First-principles data

With GFN1-xTB (tight binding), we obtain for SbGa3P4 [I-42m] an atomic volume of 24 Å³ per atom.
With r2SCAN, we obtain for B2 CoGa [Pm-3m] an atomic volume of 12 Å³ per atom. Experimentally, CoGa (Pm-3m) has a volume of 11.92 Å³/atom (diffraction).